LiHF2 (R-3m): calculated and measured properties

Entropy at 300 K: calculated: GGA-PBEsol 66.2 J/(K mol LiHF2); PET-OMAD-S (machine-learned potential) 67.68 J/(K mol LiHF2) | measured: 17 cal/(mol K) (standard entropy, 298 K); 71 J/(mol K) (standard entropy); 71.12 J/(mol K) (standard entropy, 298.15 K, National Bureau of Standards evaluation of calorimetric data)
Heat capacity at 300 K: calculated: GGA-PBEsol 67.28 J/(K mol LiHF2); PET-OMAD-S (machine-learned potential) 68.12 J/(K mol LiHF2) | measured: 70.16 J/(mol K) (heat capacity, 298.15 K, National Bureau of Standards evaluation of calorimetric data)
Density: calculated: r2SCAN+rVV10 2.34 g/cm³; rev-vdW-DF2 2.22 g/cm³; GGA-PBE 2.15 g/cm³; r²SCAN 2.3 g/cm³; vdW-DF-cx 2.19 g/cm³; HSE 2.24 g/cm³; GGA-PBEsol 2.269 g/cm³ | measured: 2.22 g/cm³
Lattice constant a: calculated: r²SCAN 2.94 Å; GGA-PBE 3.042 Å; GGA-PBEsol 2.976 Å; HSE 2.988 Å | measured: 3.003 Å (CsCl2I type)
Formation energy: calculated: GGA-PBEsol -2.379 eV/atom; r2SCAN+D4 -2.494 eV/atom; r2SCAN+rVV10 -2.505 eV/atom; r²SCAN -2.459 eV/atom; RPA@r2SCAN -2.396 eV/atom; vdW-DF2 -2.525 eV/atom; revPBE+D3(BJ) -2.292 eV/atom; N12 -2.365 eV/atom; PET-MAD-S 1.6 (machine-learned potential) -2.464 eV/atom; PET-MAD-S 1.6+D3(BJ) (machine-learned potential) -2.488 eV/atom; HSE -2.418 eV/atom; GGA-PBE -2.328 eV/atom; DFT-LDA -2.539 eV/atom; revTPSS -2.22 eV/atom | measured: -938.05 kJ/mol, or -2.4306 eV/atom (formation enthalpy)
Lattice constant c: calculated: HSE 13.12 Å; GGA-PBE 13.26 Å; r²SCAN 13.11 Å; GGA-PBEsol 13.15 Å | measured: 13.186 Å (CsCl2I type)